Computed values

GeO4Th (I4_1/a, no. 88) / r2SCAN meta-GGA / electron DOS effective mass 0.71 m0 / CB effective density of states at 300 K 1.5e+19 per cm³ / energy separation to the next conduction band 0.75 eV / effective mass of holes 3.2 m0 / DOS effective mass m*_DOS (holes) 9.2 m0 / effective DOS N_v (T = 300 K) 7e+20 per cm³
HgI6Mg2 (C2/m, no. 12) / r2SCAN+rVV10 / average volume per atom 35 Å³ per atom
MoS4Sn, two-dimensional structure, biaxial in-plane strain ε = +0.8% / DFT (PBEsol) / E_strained − E_unstrained 0.880 meV/atom / average in-plane stress (tensile positive) 0.609 N/m
CsH5O6P2 (C2/c, no. 15) / r2SCAN meta-GGA / average volume per atom 13 Å³ per atom; vs expt.: volume = 13.17 Å³/atom (150 K, diffraction)
GeNbPd (Pnma, no. 62) / r2SCAN meta-GGA / density ρ 9.488 g/cc / ⟨d_NN⟩ 2.544 angstrom / lattice parameter along the a axis 6.563 angstrom / unit-cell edge length b 3.800 angstrom / unit-cell parameter c 7.635 angstrom / avg. distance from Ge to its 9 NNs 2.641 angstrom
Ga3Sb3Sc10 (P-62m, no. 189) / r2SCAN meta-GGA / logarithmic derivative of the magnetic moment with respect to volume 11.0 / B 78.4 GPa
AlGa2Zn8 (C2/m, no. 12) / r2SCAN meta-GGA / elastic modulus c44 21.7 GPa / elastic modulus c55 49.4 GPa / elastic modulus c66 8.7 GPa / elastic modulus c15 16.5 GPa / elastic modulus c25 -2.4 GPa / elastic modulus c35 9.3 GPa
Ba12MgAu6 (Im-3) / r2SCAN meta-GGA / principal EFG component V_zz at the Ba site -3.42 ×10²¹ V/m² / (V_xx − V_yy)/V_zz at the Ba site 0.72 / magnitude of C_Q(Ba) 19.5 MHz / Ba NQR frequency ν_NQR (highest line) 10.6 MHz
Ca2Sn (Pnma, no. 62), at a temperature of 600 K / r2SCAN meta-GGA / cubic-to-harmonic force ratio in percent at classical thermal displacements 26 / percentage share of four-phonon interactions in the scattering of heat-conducting phonons 12 / off-diagonal contribution to lattice thermal conductivity in percent 21
F6FeIn (P-1, no. 2) / HSE06 hybrid DFT / formation energy per atom -2.7 eV atom⁻¹
Ir2MgO6 (P4_2/mnm, no. 136), (110)-oriented surface, terminated by 2 O over O / r2SCAN meta-GGA / O surface-atom displacement along the outward normal, referenced to the slab center 0.07 angstrom
InIrY (P-62m, no. 189) / r2SCAN meta-GGA / principal EFG component V_zz at the Y site -2.57 ×10²¹ V/m² / (V_xx − V_yy)/V_zz at the Y site 0.33 / principal EFG component V_zz at the In site 3.23 ×10²¹ V/m² / (V_xx − V_yy)/V_zz at the In site 0.95 / magnitude of C_Q(In) 60.3 MHz / In NQR frequency ν_NQR (highest line) 9.27 MHz
Al2GeSc (P4/mmm, no. 123) / r2SCAN meta-GGA / Ge 4p electron count per atom (filled states) 2.8 / occupied Ge 4p band centre relative to E_F -3.83 eV
Cd2MgS2Te (P3m1, no. 156), ε_biax = +3% in the (0001) plane / DFT-LDA / average volume per atom 27 Å³ per atom
Al3In5N8 (Pm, no. 6), neutral antisite In on the Al sublattice (site 2 of 2), 32 atoms/cell / HSE06 hybrid DFT / calculated max. energy gap near E_F 1.829 eV / calculated E_LUMO − E_HOMO 1.829 eV
Ba9F2Hf6O23Sc2 (I4/mmm, no. 139) / HSE06 hybrid DFT / calculated E_gap 4.4 eV